We ran HSE06 on kesterite-type copper zinc silicon sulfide and found that its calculated least direct gap is 2.98 eV, its density is 3.95 g/cm³ and its energy above competing phases is -26 meV/atom. When Cu2ZnSiS4 (wurtz-stannite, Pmn21) is measured, the smallest direct gap is 3.48 eV (single crystal, E parallel to c, extrapolated to 0 K, piezoreflectance). When Cu2ZnSiS4 (β, orthorhombic) is measured, the density is 3.981 g/cm³ (180 K, X-ray density). When Na2CrU2Se6 [C2/m] is calculated with HSE06, the calculated least direct gap is 1.16 eV. When Na<sub>3</sub>ReO<sub>6</sub>H<sub>2</sub> [P2<sub>1</sub>/m, no. 11] is calculated with HSE06, the calculated least direct gap is 4.33 eV, the calculated band gap with spin-orbit coupling is 4.26 eV and the calculated least direct gap with spin-orbit coupling is 4.30 eV. When RaTl2GePo4 [P-421c] is calculated with HSE06, the calculated least direct gap is 0.88 eV. We ran HSE06 on PaCr<sub>2</sub>CuO<sub>8</sub> [I-4m2, no. 119] and found that its calculated least direct gap is 1.63 eV and its calculated band gap with spin-orbit coupling is 1.59 eV. We ran HSE06 on C<sub>12</sub>H<sub>18</sub> [P-1, no. 2] and found that its calculated least direct gap is 5.08 eV and its calculated band gap with spin-orbit coupling is 4.88 eV. When PbAgLi<sub>2</sub>Cl<sub>6</sub> [C2/c, no. 15] is calculated with r2SCAN+rVV10, the calculated least direct gap is 0.67 eV and the calculated band gap with spin-orbit coupling is 0.52 eV. We ran HSE06 on C<sub>14</sub>H<sub>10</sub>Cl<sub>2</sub>O<sub>2</sub> [P-1, no. 2] and found that its calculated least direct gap is 4.50 eV and its calculated band gap with spin-orbit coupling is 4.49 eV. When Ba2AlMoO6 [C2/m] is calculated with r2SCAN+U, the calculated least direct gap is 1.29 eV. We ran r²SCAN on EuGeF<sub>6</sub> [Fm-3m, no. 225] and found that its calculated least direct gap is 0.24 eV. We ran HSE06 on rock-salt lithium bromide [Fm-3m, no. 225] and found that its calculated least direct gap is 6.21 eV, its calculated band gap with spin-orbit coupling is 6.02 eV and its calculated least direct gap with spin-orbit coupling is 6.02 eV. As measured, it has a band gap of 7.9 eV and a band gap of 7.6 eV. We ran HSE06 on YNd<sub>2</sub>Li<sub>3</sub>Se<sub>6</sub> [C2/m, no. 12] (remark: 4f levels left out) and found that its calculated least direct gap is 2.74 eV. When EuIn2As2 [P63/mmc] is calculated with HSE06+D3, the calculated least direct gap is 0.06 eV. In experiments on EuIn2As2 (P63/mmc), the band gap is 0.1 eV (doped, infrared interband onset). When AlMg<sub>2</sub>SbO<sub>6</sub> [R3, no. 146] is calculated with GW (G0W0@r2SCAN), the calculated least direct gap is 6.42 eV, the quasiparticle weight at valence top is 0.79, the quasiparticle weight at conduction bottom is 0.84, the calculated band gap with spin-orbit coupling is 6.31 eV and the calculated least direct gap with spin-orbit coupling is 6.42 eV. When lead metatantalate [C2/c, no. 15] is calculated with HSE06, the calculated least direct gap is 4.49 eV, the calculated band gap with spin-orbit coupling is 4.40 eV, the density is 9.28 g/cm³ and the energy above competing phases is 12 meV/atom. When Bi<sub>2</sub>TeS<sub>2</sub> [R3m, no. 160] is calculated with r2SCANh, the calculated least direct gap is 1.54 eV, the calculated band gap with spin-orbit coupling is 0.68 eV, the density is 6.77 g/cm³ and the energy above competing phases is 23 meV/atom. When Sn<sub>2</sub>CdHgCs<sub>4</sub> [Pmma, no. 51] is calculated with HSE06, the calculated least direct gap is 0.62 eV. When Y<sub>2</sub>Ba<sub>2</sub>S<sub>5</sub> [P2<sub>1</sub>/m, no. 11] is calculated with HSE06, the calculated least direct gap is 2.18 eV and the density is 4.15 g/cm³. We ran HSE06 on Ca<sub>4</sub>SrS<sub>5</sub> [C2/m, no. 12] and found that its calculated least direct gap is 3.97 eV and its calculated band gap with spin-orbit coupling is 3.38 eV. We ran HSE06 on MnRb<sub>2</sub>Br<sub>4</sub> [I4/mmm, no. 139] and found that its calculated least direct gap is 4.98 eV. When Hg2Mn3O8 [C2/m] is calculated with HSE06, the calculated least direct gap is 2.82 eV and the calculated band gap with spin-orbit coupling is 2.66 eV. When C<sub>18</sub>H<sub>13</sub>NO<sub>2</sub> [P-1, no. 2] is calculated with HSE06, the calculated least direct gap is 2.29 eV and the calculated band gap with spin-orbit coupling is 2.27 eV. When MnMg<sub>2</sub>TeO<sub>6</sub> [R3, no. 146] is calculated with r2SCAN+U, the calculated least direct gap is 2.09 eV and the calculated band gap with spin-orbit coupling is 2.09 eV. We ran HSE06 on Rb3Ca2Cl7 [I4/mmm] and found that its calculated least direct gap is 6.50 eV and its calculated band gap with spin-orbit coupling is 6.33 eV.